Formula & Symmetry & System & measured & Method & Remark & Result \\
\hline
HfSnS4 & I-4 & - & - & B1WC & - & calculated band gap 2.54 eV \\
FeNiPt2 & I4/mmm & - & FeNiPt2 (ferronickelplatinum, P4/mmm): density 15.39 g/cm³ & r²SCAN & - & density 15.5 g/cc \\
La2Ag4ZnGa3 & P-4m2 & - & - & r²SCAN & metallic, and in good metals electrons carry most of the heat & Pugh's ductility index (B/G) 3.71; longitudinal sound velocity vL 3.79 km/s; transverse acoustic velocity 1.69 km/s; Debye-averaged speed of sound 1.90 km/s; ΘD 205 K; amorphous limit of the lattice thermal conductivity 0.52 W/m·K \\
MAB phase Mn2AlB2 & Cmmm & (101) surface & - & r²SCAN & - & workfunction 4.75 eV \\
rubidium strontium iridium oxide (RbSr₂IrO₅) & Immm & - & - & r²SCAN & - & hole effective mass along the a axis 1.1 mₑ; mh* (∥ b) 26 mₑ; hole mass parallel to the c-axis 28 mₑ \\
cobalt technetium chloride (CoTcCl₆) & C2/m & - & - & r2SCAN+U+rVV10 & - & E_above_hull 26 meV atom⁻¹; density 3.18 g/cc \\
silver magnesium indium sulfide (AgMg₂InS₄) & I-42m & electrons & - & HSE06+SOC & - & maximum power factor divided by relaxation time at room temperature 2.0 ×10¹⁰ W/(m K² s); maximum power factor divided by relaxation time at 600 K 5.4 ×10¹⁰ W/(m K² s); maximum power factor divided by relaxation time at 900 K 9.7 ×10¹⁰ W/(m K² s) \\
ordered Zn₀.₅Cd₀.₅SnPAs & C2 & - & - & MS1 & - & calculated band gap 0.37 eV \\
ordered Cd₀.₂₅Zn₀.₇₅Se & P-4m2 & - & - & r2SCAN and r2SCAN+rVV10 & - & highest LO frequency of the IR-active modes 243 1/cm \\
ZnLi₂GeO₂NF & P222₁ & temperature: 300 & - & Boltzmann equation in PET-MAD, on a structure that the potential relaxed and DFT didn't & - & average lattice thermal conductivity at room temperature from the Boltzmann transport equation with a machine-learned potential 18.52 W/m·K; BTE-calculated κ_latt in the direction of easiest heat flow at room temperature (ML interatomic potential) 24.72 W/m·K; lowest directional lattice thermal conductivity at room temperature from the Boltzmann transport equation with a machine-learning interatomic potential 7.28 W/m·K; κL anisotropy (max/min) at room temperature from the phonon BTE with an ML potential 3.40; average lattice thermal conductivity without isotope scattering at room temperature from the Boltzmann transport equation with a machine-learned interatomic potential 19.46 W/m·K; mean relative phonon linewidth at room temperature (BTE, machine-learning potential) 0.99 % \\
tetragonal yttrium dicarbide & I4/mmm & +2% uniaxial strain along [110] & unstrained YC2 (I4/mmm): volume 13.95 Å³/atom (diffraction) & PET-OMat-S (machine-learned potential) & - & cell volume per atom 14.2 Å³/atom \\
K4SnO4 & P-1 & interstitial O & - & r2SCAN with HSE06 band edges & - & E_ZPL (hole capture, initial charge -1) 2.29 eV; lattice reorganization energy λ (h⁺ capture, initial q = -1) 1.82 eV \\
chalcopyrite ZnGeP2 & I-42d & - & band gap 2.0 eV (single crystal, absorption edge and electroreflectance) & r2SCAN+D3(BJ) & - & calculated largest energy gap near the Fermi level 1.406 eV; calculated gap between the highest occupied and lowest unoccupied levels 1.406 eV \\
breyite (CaSiO3) & P-1 & - & - & HSE & - & calculated largest energy gap near the Fermi level 6.558 eV; calculated gap between the highest occupied and lowest unoccupied levels 6.558 eV \\
AlTa₃P₆O₂₄ & R3 & - & - & r²SCAN & - & mean Al on-site force constant 292 N/m; mean Ta on-site force constant 611 N/m; mean P on-site force constant 1030 N/m; mean O on-site force constant 381 N/m \\
copper(II) selenite & P2₁/c & at 300 K & - & r2SCAN+rVV10 & - & frequency ω at which the normalized cumulative κL of 100 nm grains reaches 50% 60 1/cm; frequency ω at which the normalized cumulative κL of 100 nm grains reaches 90% 192 1/cm \\